Q: What does HSE06 give for Pd7O8 (Pm-3)?
A: The theoretical single-spin-channel band gap is 0.85 eV.

Q: What does r²SCAN+rVV10 give for arsenic-selenium-sulfur glass (33 at.% As, 28 at.% Se and 39 at.% S) (remark: a learned potential made the glass)?
A: The constant-volume specific heat (harmonic approximation, 100 K) is 0.258 J/g·K, the constant-volume specific heat (harmonic approximation, 150 K) is 0.320 J/g·K, the constant-volume specific heat (harmonic approximation, 200 K) is 0.354 J/g·K, the constant-volume specific heat (harmonic approximation, 250 K) is 0.375 J/g·K, the constant-volume specific heat (harmonic approximation, 300 K) is 0.387 J/g·K and the constant-volume specific heat (harmonic approximation, 400 K) is 0.401 J/g·K.

Q: What does PET-OMat-S (machine-learned potential) give for HgZnSn2Sb4 (I-4)?
A: The min. optical phonon freq. at Γ (imag. as negative) is 30.18 cm^-1.

Q: What does r²SCAN give for GaVO4 (Cmcm) (+0.75% uniaxial strain along [100])?
A: The average volume per atom is 12 Å^3/atom.

Task: estimate the r²SCAN result for the Zr-Nb-Co compound ZrNb2Co (P21/m).
Answer: Nb quadrupolar coupling magnitude 9.91 MHz, highest NQR transition frequency for Nb 1.62 MHz, EFG Vzz (Co) 4.97 ×10²¹ V/m², Co quadrupolar asymmetry parameter ηQ 0.48, Co quadrupolar coupling magnitude 50.5 MHz and highest NQR transition frequency for Co 10.6 MHz

Q: What does r²SCAN give for the magnesium rhodium germanide Mg2Rh2Ge (P4/mbm)?
A: The enthalpy of formation is -0.6 eV/atom.

Q: What does r²SCAN give for the molybdenum arsenide MoAs2 (Cmc21)?
A: The average volume per atom is 17 Å^3/atom.
In experiments on MoAs2 (C2), the volume is 16.77 Å³/atom (diffraction).

Q: What does TPSS give for the magnesium lead tin sulfide Mg2PbSnS4 (P2/m) (remark: doubtful)?
A: The effective mass of electrons is 0.31 m_0.

Q: What does r²SCAN+rVV10 give for C15H10N4 (P-1)?
A: The mean Bader charge on carbon atoms is 0.29 e and the mean Bader charge on nitrogen atoms is -1.24 e.

Q: What does r²SCAN give for Nb4GeB2As (P-6m2)?
A: The absorptive part of the interband relative permittivity at 3 eV is 16 and the absorptive part of the interband relative permittivity at 5 eV is 14.

Q: What does r²SCAN give for La3Rh9GeB2 (P-3m1)?
A: The ħω_p is 2.93 eV, the Fermi velocity vF (rms) is 2.68 ×10⁵ m/s, the ρ0 × λ is 18.1 ×10⁻¹⁶ Ω m², the lowest Drude plasma frequency is 2.68 eV, the ωp,max is 3.04 eV and the ρ0λ along the best axis is 16.7 ×10⁻¹⁶ Ω m².

Task: estimate the r²SCAN result for non-crystalline iron-boron (86 at.% Fe and 14 at.% B) (remark: a learned potential made the glass).
Answer: density 7.448 g cm⁻³, average coordination number Z 12.38, average bond length 2.507 Å and ΔE_form 0.069 eV/atom

Q: What does r²SCAN give for the holmium yttrium nitride Ho3YN4 (Pm-3m) (remark: 4f levels left out)?
A: The hull distance is 2 meV/atom and the density is 9.24 g cm⁻³.

Task: estimate the r²SCAN result for Sc2Te (Pnma).
Answer: enthalpy of formation -0.9 eV/atom

Q: What does r²SCAN give for a neutral Ge monovacancy in barium germanide Ba3Ge4 (Cmmm) (site 8p at 0.14 0.3 0, Ge-rich)?
A: The formation energy before relaxation is 1.77 eV and the ΔM_tot is 0.0 Bohr magnetons.

Task: estimate the PBEsol result for the scandium iron germanide ScFe6Ge4 (R-3m) (spins 120° order).
Answer: theoretical bandgap energy 0.0 eV

Q: What does r²SCAN+U and HSE06 give for RbVOF3 (Pbam)?
A: The electronic contribution to the dielectric constant is 2.28, the ionic part of the relative permittivity is 3.91, the refractive index n is 1.51, the birefringence is 0.070, the reflectance R (hν < Eg) is 0.041 and the clamped-ion polarisability is 6.92 Å³ per formula unit.

Q: What does r²SCAN+rVV10 with HSE06 band edges give for an Al monovacancy in copper aluminum tin selenide CuAlSnSe4 (I-4) (in the growth that favours it most) (remark: further charges may be stable)?
A: The formation energy at the VBM for charge state -2 is 3.88 eV and the formation energy at the VBM for charge state -3 is 5.09 eV.

Task: estimate the r²SCAN result for NbSb3(PO4)6 (R3).
Answer: average QTAIM atomic volume of Nb 9.0 Å3, average QTAIM atomic volume of Sb 11.0 Å3, average QTAIM atomic volume of P 2.8 Å3 and average QTAIM atomic volume of O 16.2 Å3

Task: estimate the r²SCAN result for ordered Ba0.5Sr0.5Ni2Ge (P-6m2).
Answer: unscreened Drude plasma energy 5.01 eV, smallest eigenvalue of the unscreened plasma frequency tensor 0.72 eV, lowest plasmon energy 11.59 eV, quasi-static Q_LSPR (−ε1/ε2) at 633 nm 0.03, absorptance averaged over the solar spectrum in the opaque limit 45 % and visible transmittance T_vis at a film thickness of 10 nm 38 %

Q: What does r²SCAN give for the Sr-Pt-Sn compound Sr3Pt4Sn4 (I-43m)?
A: The N(EF) including spin-orbit coupling is 0.54 per eV per atom.

Q: What does a learned potential, on a structure that the potential relaxed and DFT didn't give for the titanium ruthenium antimonide Ti5Ru6Sb2 (I4/mmm)?
A: The equilibrium volume V0 from ML force field relaxation only (no DFT relaxation) is 15.85 Å^3/atom, the energy of formation ΔEf from a machine-learned interatomic potential at the geometry optimized with that potential rather than DFT is -0.624 eV/atom and the ΔE_MLIP vs. competing phases (MLIP-relaxed, not DFT-relaxed) is 69 meV/atom.

Q: What does r²SCAN+U give for the silver copper fluoride Ag2CuF6 (P21/c)?
A: The number of electrons in occupied 4d states per Ag atom is 9.3, the Ag 4d-band center vs. VBM (occupied states) is -2.33 eV, the number of electrons in occupied 3d states per Cu atom is 9.1, the Cu 3d-band center vs. VBM (occupied states) is -3.10 eV, the number of electrons in occupied 2p states per F atom is 5.7 and the F 2p-band center vs. VBM (occupied states) is -3.38 eV.

Task: estimate the HSEsol result for the Sr-Sc-Ga compound SrScGa (P4/nmm).
Answer: average volume per atom 28 Å^3/atom

Q: What does r²SCAN and r²SCAN+rVV10 give for Y3NTe3 (P21/c)?
A: The highest infrared-active longitudinal optical mode frequency is 578 cm^-1.

Q: What does r²SCAN+D3(BJ) give for a 2D form of ordered GaTe0.5Se0.5 (two layers, turned 180°, Se over Te)?
A: The bilayer E_bind per unit area is 0.161 J/m^2.

Task: estimate the PBEsol result for the (100) facet of barium manganese ruthenium phosphide BaMnRuP2 (I-4m2) (3.9 Å film).
Answer: magnetic moment per atom 0.7 μ_B/atom

Task: estimate the HSE06 result for Rb4In2S5 (P-1).
Answer: electronic contribution to the dielectric constant 3.61, refractive index n 1.90, birefringence 0.129, reflectance R (hν < Eg) 0.096 and clamped-ion polarisability 38.0 Å³ per formula unit

Task: estimate the r²SCAN+rVV10 result for the (10-12) facet of Hg-Sn compound Hg2Sn (P-3m1).
Answer: surface energy 0.4 J/m^2

Task: estimate the r²SCAN result for CaZnP2O7 (P21/c).
Answer: bulk elastic modulus 76 GPa

Task: estimate the r²SCAN+rVV10 result for rhombohedral Ni3S2(10-11) on hexagonal CuScO2(11-20).
Answer: smallest cross-interface atomic separation 1.99 Å and interfacial dipole energy 0.938 eV

Q: What does HSE06 give for Cl in an interstitial position in La2Si2O7 glass (mean over sites) (remark: this method failed its lab check; a learned potential made the glass)?
A: The effective Hubbard correlation energy U of the defect in the 0 charge state is -0.74 eV.